Computed values

r2SCAN meta-GGA gives paramelaconite (Cu$_4$O$_3$) a volume at 300 K of 11.93 Å³/atom, a density at 300 K of 6.01 g/cm³, a static bulk modulus of 132 GPa, a bulk modulus at 0 K of 129 GPa, a bulk modulus at 300 K of 128 GPa and a heat capacity at constant pressure at 300 K of 140.7 J/(mol K). As measured, Cu4O3 (I41/amd) has a volume of 12.09 Å³/atom (diffraction) and a density of 6.04 g/cm³ (paramelaconite, tetragonal).
r2SCAN meta-GGA gives Hf2ZrN2 (R-3m) a volume at 300 K of 14.19 Å³/atom, a density at 300 K of 11.15 g/cm³, a static bulk modulus of 216 GPa, a bulk modulus at 0 K of 212 GPa, a bulk modulus at 300 K of 210 GPa and a heat capacity at constant pressure at 300 K of 106.0 J/(mol K).
r2SCAN meta-GGA gives zinc-blende CdS (F-43m) a volume at 300 K of 25.52 Å³/atom, a density at 300 K of 4.70 g/cm³, a static bulk modulus of 61 GPa, a bulk modulus at 0 K of 60 GPa, a bulk modulus at 300 K of 59 GPa and a heat capacity at constant pressure at 300 K of 46.4 J/(mol K). Experimentally, CdS (F-43m) has a volume of 24.81 Å³/atom (diffraction) and a density of 4.82 g/cm³ (cubic). Experimentally, CdS (P63mc) has a bulk modulus of 62 GPa. Experimentally, CdS (wurtzite, P63mc) has a heat capacity of 47.4 J/(mol K) (298 K).
r2SCAN meta-GGA gives 2H-zinc sulfide (ZnS) a volume at 300 K of 19.76 Å³/atom, a density at 300 K of 4.09 g/cm³, a static bulk modulus of 78 GPa, a bulk modulus at 0 K of 77 GPa, a bulk modulus at 300 K of 76 GPa and a heat capacity at constant pressure at 300 K of 45.4 J/(mol K). Experimentally, it has a volume of 19.81 Å³/atom (diffraction), a density of 4.09 g/cm³ (wurtzite 2H, X-ray density) and a bulk modulus of 76 GPa (single crystal). Experimentally, ZnS (F-43m) has a heat capacity of 46 J/(mol K) (298.15 K, evaluated table of thermochemical data).
r2SCAN meta-GGA predicts that monoclinic lanthanum phosphate (LaPO4) has a volume at 300 K of 13.00 Å³/atom, a density at 300 K of 4.98 g/cm³, a static bulk modulus of 113 GPa, a bulk modulus at 0 K of 110 GPa, a bulk modulus at 300 K of 108 GPa and a heat capacity at constant pressure at 300 K of 102.6 J/(mol K). Experiment gives it a volume of 12.79 Å³/atom (diffraction), a density of 5.08 g/cm³ (monazite, calculated from cell), a bulk modulus of 99 GPa (monazite) and a heat capacity of 101.55 J/(mol K) (298 K).
r2SCAN meta-GGA predicts that D019 WCo3 (P63/mmc) has a volume at 300 K of 11.61 Å³/atom, a density at 300 K of 12.90 g/cm³, a static bulk modulus of 248 GPa, a bulk modulus at 0 K of 243 GPa, a bulk modulus at 300 K of 238 GPa and a heat capacity at constant pressure at 300 K of 94.4 J/(mol K). In the lab, WCo3 (P63/mmc) shows a volume of 11.69 Å³/atom (diffraction).
r2SCAN meta-GGA predicts that HfSiO4 (I41/amd) has a volume at 300 K of 10.85 Å³/atom, a density at 300 K of 6.90 g/cm³, a static bulk modulus of 235 GPa, a bulk modulus at 0 K of 230 GPa, a bulk modulus at 300 K of 229 GPa and a heat capacity at constant pressure at 300 K of 100.2 J/(mol K). Measurements on HfSiO4 (I41/amd) find a volume of 10.73 Å³/atom (diffraction) and a density of 6.97 g/cm³ (zircon type (hafnon), synthetic).
r2SCAN meta-GGA predicts that GaAl3As4 (P-43m) has a volume at 300 K of 23.01 Å³/atom, a density at 300 K of 4.06 g/cm³, a static bulk modulus of 75 GPa, a bulk modulus at 0 K of 74 GPa, a bulk modulus at 300 K of 73 GPa and a heat capacity at constant pressure at 300 K of 179.2 J/(mol K).